Simulation summary

1. CsYZnTe3 (Cmcm, #63): r²SCAN calculated energy gap 1.80 eV
2. Mg3SiS4Br2 (I41/amd): r²SCAN calculated energy gap 2.46 eV
3. ordered PtI1.5Cl0.5 (P21, #4): r²SCAN calculated energy gap 1.49 eV
4. Ti2SiO6 (Fdd2, #43): r2SCAN+U calculated energy gap 3.54 eV
5. CrO (R-3m, #166): HSE06 calculated energy gap 0.16 eV
6. CaAgTeF (P4/nmm): HSE06 calculated energy gap 2.25 eV
7. AgZn4Te4Br (R3m): DD-r2SCANH with spin-orbit coupling calculated energy gap 1.97 eV
8. Na2W2O7 (P-1, #2): HSE06 calculated energy gap 5.13 eV
9. Na2TiO3 (Fddd, #70): HSE06 calculated energy gap 4.73 eV
10. ZrO2 (P42/nmc), at 5 GPa: HSEsol calculated energy gap 5.67 eV; vs measured: ZrO2 (tetragonal, P42/nmc) at ambient pressure: band gap 5.8 eV
11. Mo5Si6 (I4/mmm): r²SCAN calculated energy gap 0.00 eV
12. CsNbCl6 (P-31c, #163): PBE calculated energy gap 2.31 eV
13. AlBPSb (P3m1, #156), +2.4% uniaxial deformation along [0001], cell otherwise fixed: PBE calculated energy gap 0.60 eV
14. (H3O)GeF5 (P21): r²SCAN calculated energy gap 6.38 eV
15. RbAuBr2Cl (C2/m, #12): HSE06 calculated energy gap 0.76 eV
16. CsMgAlF6 (Imma): r2SCAN0 calculated energy gap 10.80 eV
17. Sr2SeO (P4/mmm): PBE calculated energy gap 2.00 eV
18. Cs2SnF6 (P-3m1, #164): r2SCAN+rVV10 calculated energy gap 6.68 eV
19. YB6 (Pm-3m, #221), cell parameters taken from LaB6: TPSS calculated energy gap 0.00 eV
20. MgWMoO7 (R3, #146): r2SCAN+U calculated energy gap 4.53 eV
21. defect chalcopyrite HgGa2Te4: r²SCAN calculated energy gap 1.08 eV
22. YScSi2O7 (C2, #5): HSE06 calculated energy gap 6.68 eV
23. AgAuBr3Cl (C2, #5): HSE06 calculated energy gap 1.43 eV
24. fluorite-type AuIn2, (001) in-plane biaxial strain of +0.8%: PBE+D3(BJ) calculated energy gap 0.00 eV; vs measured: unstrained AuIn2 (Fm-3m): band gap 0 eV (a metal, no gap)